At the r²SCAN level, K2ZrAs2O6 (space group P-3m1) shows an electrons per atom (filled shells, K 3p) of 6.0, a band centre from the valence band top (filled shells, K 3p) of -12.22 eV, an electrons per atom (filled shells, Zr 4d) of 1.8, a band centre from the valence band top (filled shells, Zr 4d) of -3.69 eV, an electrons per atom (filled shells, As 4s) of 1.2 and a band centre from the valence band top (filled shells, As 4s) of -7.03 eV.
According to PET-OMat-S (machine-learned potential), ZrAl2Mn3 (space group P4/mmm) (remark: doubtful: it relaxed to a cell whose proportions differ from the given one's by over 8%) has a lowest optical phonon at the zone centre (negative if imaginary) of 123.4 cm⁻¹.
At the r²SCAN+rVV10 shifted to the HSE06 gap level, triclinic C4H7ONICl (space group P-1, no. 2) shows a refractive index at 589 nm (at 50° from a) of 1.62, a refractive index at 589 nm (at 33° from c) of 1.68 and a refractive index at 589 nm (at 40° from a) of 2.16.
At the r²SCAN level, monoclinic Cd2 Na3 Np1 S6 (space group C2/m, no. 12) shows a largest spin moment within a sphere of 2.40 μB.
At the r²SCAN level, tetragonal Ge2 Ir1 La1 Pt1 (space group P4/nmm, no. 129) shows a states at the Fermi level per eV per atom of its element (La 5d) of 0.53, a states at the Fermi level per eV per atom of its element (La 4f) of 0.067, a states at the Fermi level per eV per atom of its element (Ir 5d) of 0.25, a states at the Fermi level per eV per atom of its element (Pt 5d) of 0.19, a states at the Fermi level per eV per atom of its element (Ge 4s) of 0.049 and a states at the Fermi level per eV per atom of its element (Ge 4p) of 0.24.
According to r²SCAN, Fe6CoIr (space group P4/mmm) has an absorption of a small sphere in water (400 to 700 nm) of 15 μm²/μm³ and an absorption of a small sphere in water (700 to 1350 nm) of 4.7 μm²/μm³.
According to r²SCAN, thiospinel Ni2CoS4 (space group Fd-3m, no. 227) has a reflectance (450 nm) of 46 %, a reflectance (550 nm) of 48 %, a reflectance (633 nm) of 47 % and a reflectance (650 nm) of 47 %.
According to HSE06 + spin-orbit coupling, the Al0.875Ga0.125As–In0.5625Ga0.4375As0.5625P0.4375 heterointerface (substrate: Al0.875Ga0.125As(001)) has an electron barrier from the first layer into the second of -0.390 eV, a hole barrier from the first layer into the second of -0.449 eV, a calculated first layer's gap of 1.985 eV and a calculated second layer's gap of 1.146 eV.
At the HSE level, monoclinic zirconium dioxide (remark: doubtful) shows a mean electron effective mass of 1.56 electron masses.
At the r²SCAN+D4 level, bismuthinite (bismuth(III) sulfide) shows a density of 6.75 g/cm³ and an energy above competing phases of -83 meV/atom. In the lab, Bi2S3 (Pnma) shows a density of 6.8081 g/cm³ (bismuthinite, stibnite type, 299 K, X-ray diffraction).
According to HSE, BaLaFeO4 (space group Pnma) has a calculated least direct gap of 3.59 eV.
According to HSE, trigonal C1 Ga3 N3 Si1 (space group P3m1, no. 156) has a calculated band gap of 3.48 eV.
According to r²SCAN+rVV10, α-Ta(110) deposited on trigonal SiO2(01-11), lattice match 4 has a shortest distance across of 2.11 Å and an interface dipole of 0.650 eV.
At the r²SCAN level, tetragonal In3 Mg1 Pd12 (space group P4/mmm, no. 123) shows a colour CIELAB (L*) of 85, a colour CIELAB (a*) of -2, a colour CIELAB (b*) of 4 and a colour CIELAB (C*) of 4.
At the AMSET without the carriers' screening of phonons (r²SCAN's bands fitted to HSE06's, with spin-orbit coupling) level, tetragonal Au3 Sb4 Sc2 Y1 (space group I-42d, no. 122) (temperature: 600, bands: hse06, carriers: holes, doping: 19) shows a Seebeck coefficient with 10¹⁹ holes per cm³ at 600 K by AMSET of 545 μV/K, a peak power factor with holes at 600 K by AMSET of 53.5 μW/(cm K²), a peak power factor with holes at 600 K by AMSET along the best axis of 55.1 μW/(cm K²), a ratio of the best axis's peak power factor with holes at 600 K by AMSET to the worst axis's at that doping of 1.1 and a peak figure of merit with holes at 600 K for an assumed lattice of 1.81.
At the r²SCAN level, orthorhombic Hf6 Rh5 Zn1 (space group Immm, no. 71) shows a resistivity times mean free path along worst axis of 20.6 ×10⁻¹⁶ Ω m².
According to HSE, orthorhombic Al3 Li1 N6 Si2 (space group Pmc2_1, no. 26) has a net magnetic moment of 0.00 μB per atom.
According to PBEsol+DMFT, La5Nb2O12 (space group C2/m) (+0.75% uniaxial strain along [100]) has a calculated band gap of 0.00 eV.
According to HSE, B5P2AsBi2 (space group C2) (at 5 GPa) has a calculated band gap of 1.48 eV.
According to PET-MAD-S 1.6 (machine-learned potential), tetragonal Au1 In1 Sc2 (space group P4/mmm, no. 123) has an elastic constant C44 of 45.51 GPa, a Poisson's ratio (Hill average) of 0.318, a longitudinal speed of sound in a polycrystal of 3.837 km/s, a transverse speed of sound in a polycrystal of 1.981 km/s and an elastic Debye temperature of 239.5 K.
At the r²SCAN level, Y3NiPt2Zn3 (space group P-62m) shows a shear modulus of 35.0 GPa, a Young's modulus of 94.4 GPa, a Poisson ratio of 0.35, a density of 8.92 g/cm³, a hydrostatic bulk modulus of 105 GPa and a universal anisotropy index of 0.23.
At the LAK level, CaSO (space group Imm2) shows a calculated band gap of 1.87 eV.
At the r²SCAN and r²SCAN+rVV10 level, orthorhombic lanthanum oxynitrate (LaO(NO3)) (space group Pcca, no. 54) shows an electronic permittivity of 3.47, an ionic permittivity of 7.15, a refractive index of 1.86, a birefringence of 0.037, a reflectance below the gap of 0.091 and an electronic polarisability of 8.23 Å³ per formula unit.
According to r²SCAN, rhombohedral Be2 Cd2 Hg1 Te5 (space group R3m, no. 160) has a lowest optical phonon at the zone centre (negative if imaginary) of 20.29 cm⁻¹.
At the r²SCAN+U level, monoclinic O6 Ti2 W1 (space group C2/m, no. 12) shows a mean Bader basin volume (Ti) of 6.8 Å³, a mean Bader basin volume (W) of 11.1 Å³ and a mean Bader basin volume (O) of 11.9 Å³.
At the r²SCAN+rVV10 level, rhombohedral Ac3 K4 Np1 S8 (space group R-3m, no. 166) shows a hole mass (in the ab plane) of 3.1 m_e.
According to r²SCAN+U, triclinic ordered La2NiHf0.5Ti0.5O6 (space group P-1, no. 2) has a volume of 12.7 Å³ per atom.
According to PBEsol+DMFT, Hf2FeNi6 (space group C2/m) has a calculated band gap of 0.00 eV.
According to r²SCAN, tetragonal Au1 Nb2 Rh1 (space group P4/mmm, no. 123) (remark: metallic, and in good metals electrons carry most of the heat) has a bulk over shear modulus of 2.25, a longitudinal sound speed of 5.32 km/s, a transverse sound speed of 2.81 km/s, a mean sound speed of 3.14 km/s, a Debye temperature of 369 K and a minimum lattice thermal conductivity of 0.95 W/(m K).
At the r²SCAN+rVV10 level, C10H7N3O5Zn (space group Cc) shows a mean electron effective mass of 4.80 electron masses.
According to DFT-LDA, A-lanthana has a bulk modulus of 132 GPa. In the lab, it shows a bulk modulus of 102 GPa (powder, high-pressure X-ray diffraction).
At the r²SCAN level, the (101) surface of SrCuF4 (space group I4/mcm) (ending in F over Cu, from the bulk band edges) shows a surface ionization energy of 7.40 eV.